With DFT-LDA, we obtain for SbSeI (space group C2/m) an average volume per atom of 31 Å3/atom. In experiments on SbSeI (Pnma), the volume is 31.15 Å³/atom (diffraction).
Calculations on PtRh2Cd (space group Cmmm) (constrained to the PtRh2Zn lattice) with HSE yield a lowest optical-branch frequency at the BZ center (negative for an imaginary mode) of 80.77 cm-1.